Simulation summary

Task: estimate the r2SCAN+rVV10 result for cubic CuI(110) covered by orthorhombic Cr3C2(001) (remark: this method failed a lab check: work of separation).
Answer: work of interfacial separation 1.61 J m-2

Task: estimate the DFT (r2SCAN) result for MgHgZn2Se4 (I-42m).
Answer: powder d_eff 27.3 pm/V, largest nonlinear optical coefficient d with fundamental and second harmonic polarised in the same direction 37.3 pm/V and Miller δ 0.165 pm/V

Task: estimate the DFT (r2SCAN) result for Pd7SbP2 (I4/mmm).
Answer: real relative permittivity (n² − k²) at 633 nm -3.2 and Im(ε) at 633 nm 14

Q: What does hybrid DFT (HSE06) give for the complex formed by F on the O site and Ga on the Hf site (FO–GaHf) in HfZrO4 (Pc) (ordered mixed crystal)?
A: The total spin moment for q = +1 is 1 Bohr magnetons and the total spin moment for q = 0 is 0 Bohr magnetons.

Task: estimate the Kwant, on bands from HSE06 with spin-orbit coupling result for Ag3TaTe3Se (R3m) (donors: 5, acceptors: 5, bias: 0.3) (remark: or less, for an indirect gap, without phonons).
Answer: tunneling current density at 0.3 V reverse bias -6 log₁₀ of A/cm² and tunnel diode peak current density J_P -6 log₁₀ of A/cm²

Q: What does r2SCAN+rVV10 give for RhSeF (C2/m)?
A: The shear modulus G is 23.5 GPa, the E is 60.8 GPa, the transverse contraction ratio is 0.29, the crystallographic density D_x is 6.66 g/cm^3, the inverse volume compressibility is 35.9 GPa and the elastic anisotropy (universal index) is 4.0.

Task: estimate the r2SCAN+rVV10 with HSE06 band edges result for F on the Se site (FSe) in Sb2Se3 (C2/m) (Wyck. 4i, x/a = 0.12, y/b = 0, z/c = 0.96).
Answer: charge-state transition level (−1/+1) referenced to the VBM 0.64 eV and charge-state transition level (−1/+1) under the CBM 0.20 eV

Q: What does DFT (r2SCAN) give for WRu7 (P-6m2)?
A: The ε_2 at 3 eV excluding the intraband (Drude) term is 33 and the ε_2 at 5 eV excluding the intraband (Drude) term is 11.

Q: What does r2SCAN+U+rVV10 give for Tl3Mn2Br8 (C2/m)?
A: The electric field gradient V_zz at Mn is 1.52 ×10²¹ V/m², the EFG asymmetry (Mn) is 0.98, the Mn NQCC (absolute value) is 12.1 MHz and the frequency of the uppermost Mn NQR line is 3.21 MHz.

Task: estimate the DD-RSH-CAM result for F on the Se site (FSe) in kesterite AgCuZnSnSe4.
Answer: charge-state transition level (−1/+1) referenced to the VBM 0.78 eV and charge-state transition level (−1/+1) under the CBM 0.27 eV

Q: What does hybrid DFT (HSE06) give for K4ThO4 (P-1)?
A: The calculated lowest direct bandgap is 3.19 eV and the bandgap calculated with spin–orbit coupling (SOC) is 3.04 eV.

Task: estimate the hybrid DFT (HSE06) result for the (10-11) surface of SrBi2O6 (P-31m) (ending in O over O and Bi, from the bulk band edges).
Answer: surface ionization potential 8.47 eV

Task: estimate the r2SCAN+rVV10 result for YBiTe (I4/mmm).
Answer: real relative permittivity (n² − k²) at 633 nm 6.9 and Im(ε) at 633 nm 6.1

Task: estimate the DFT (PBEsol) result for Ta2Mo3C2N3 (P3m1).
Answer: DOS within ~0.2 eV of E_F 0.201 states/eV per atom

Q: What does r2SCAN+rVV10 with HSE06 band edges give for trigonal Cs2PtC2(10-10) on top of orthorhombic LaScO3(100)?
A: The VBO (film relative to the substrate) is 3.79 eV and the CBO (film relative to the substrate) is -0.53 eV.

Task: estimate the r2SCAN+U+rVV10 result for TiW2O7 (P-1) (remark: the magnetic order is undecided).
Answer: maximum on-site magnetic moment 0.94 Bohr magnetons, volume magnetization μ_0M 0.21 T and energy of the lowest non-ferromagnetic order relative to the ferromagnetic state 0.0 meV per magnetic atom

Task: estimate the DFT (r2SCAN) result for Ti2Co3Pt3 (Pmmm).
Answer: second-order elastic constant C44 178 GPa, second-order elastic constant C55 144 GPa and second-order elastic constant C66 149 GPa

Task: estimate the DFT (PBEsol) result for Cu4In3Bi (Pmm2).
Answer: V/N 18.8 Å^3/atom

Q: What does DFT (r2SCAN) give for La4RuCu3 (P4/mmm)?
A: The unscreened intraband plasma energy is 4.13 eV, the minimum Drude plasma frequency over polarization directions is 3.26 eV, the lowest plasmon frequency is 10.70 eV, the solar absorptance at zero transmittance is 41 %, the daylight transmittance of a 10 nm film is 25 % and the energy width ΔE of the hyperbolic window is 0.00 eV.

Q: What does r2SCAN+U give for NiCr2GeO6 (R3)?
A: The rms atomic displacement of nickel per Cartesian direction at 0 K is 0.038 Å, the rms atomic displacement of chromium per Cartesian direction at 0 K is 0.035 Å, the rms atomic displacement of germanium per Cartesian direction at 0 K is 0.032 Å and the rms atomic displacement of oxygen per Cartesian direction at 0 K is 0.049 Å.

Task: estimate the rev-vdW-DF2 result for r-BN (under uniaxial strain of -2% in the [11-20] direction) (remark: without LO-TO splitting).
Answer: highest optical phonon frequency at Γ 1404 cm⁻¹
Experiment gives unstrained BN (rhombohedral, ABC stacking, R3m) a highest zone-centre phonon of 1366 cm⁻¹ (powder, Raman spectroscopy).

Task: estimate the DFT (r2SCAN) result for the Nd5NSe4 (10-1) surface (C2/m).
Answer: r²SCAN adsorption energy E_ads of molecularly adsorbed NH3 -0.85 eV

Task: estimate the DFT (PBEsol) result for Sr3SSe2 (Immm).
Answer: static relative permittivity 11.7

Task: estimate the DFT (r2SCAN) result for Fe3AuAl4 (P4/mmm).
Answer: electric field gradient V_zz at Al -0.66 ×10²¹ V/m², EFG asymmetry (Al) 0.19, Al NQCC (absolute value) 2.34 MHz and frequency of the uppermost Al NQR line 0.697 MHz

Q: What does r2SCAN+SOC give for holes in HgIn4As4Se (R3m) (remark: The undoped crystal's own electrons and holes change the coefficient by 10 μV/K or more up to 10¹⁹ per cm³ at 300 K, up to 10¹⁹ at 600 K and up to 10²⁰ at 900 K, and the second set's often at heavier doping and lower temperature too. Those values, of which some even have their sign reversed, hang on the gap, and on giving electrons and holes the same relaxation time. r2SCAN can close a real gap)?
A: The max. power factor/τ (Seebeck magnitude ≥ 100 μV/K, T = 600 K) is 18 ×10¹⁰ W/(m K² s).

Q: What does DFT (r2SCAN) give for Ca3Pt9GeB2 (P-3m1)?
A: The electric field gradient V_zz at Ge is -10.7 ×10²¹ V/m², the EFG asymmetry (Ge) is 0.00, the Ge NQCC (absolute value) is 50.6 MHz, the frequency of the uppermost Ge NQR line is 8.43 MHz, the electric field gradient V_zz at B is -0.26 ×10²¹ V/m² and the EFG asymmetry (B) is 0.00.

Task: estimate the DFT (r2SCAN) result for RbTaB2O6 (Pmn2_1).
Answer: electric field gradient V_zz at Rb 2.19 ×10²¹ V/m², EFG asymmetry (Rb) 0.42, Rb NQCC (absolute value) 7.08 MHz, frequency of the uppermost Rb NQR line 3.65 MHz, electric field gradient V_zz at Ta -17.4 ×10²¹ V/m² and EFG asymmetry (Ta) 0.26

Q: What does DFT (LDA) give for Y2IrCu3 (R-3m)?
A: The DOS within ~0.2 eV of E_F is 0.589 states/eV per atom.

Q: What does DFT (r2SCAN) give for Y6MgSi2S14 (P3) (remark: signs depend on the cell's orientation)?
A: The ionic Pockels tensor component r13^ion is -1.40 pm/V, the ionic Pockels tensor component r33^ion is 1.00 pm/V, the ionic Pockels tensor component r51^ion is -0.21 pm/V, the ionic Pockels tensor component r41^ion is 0.13 pm/V, the ionic Pockels tensor component r22^ion is 0.05 pm/V and the ionic Pockels tensor component r11^ion is -0.03 pm/V.

Task: estimate the r2SCAN+rVV10 result for orthorhombic GdAlO3(110) covered by tetragonal Ir3Si(101) (remark: this method failed a lab check: work of separation).
Answer: work of interfacial separation 1.74 J m-2

Task: estimate the hybrid DFT (HSE06) result for Ba6PtAs2 (P-1).
Answer: DOS within ~0.4 eV of E_F 0.530 states/eV per atom

Task: estimate the r2SCAN+rVV10 result for BaPd2GeSe4 (I-42m).
Answer: ε_2 at 3 eV excluding the intraband (Drude) term 5.3 and ε_2 at 5 eV excluding the intraband (Drude) term 6.5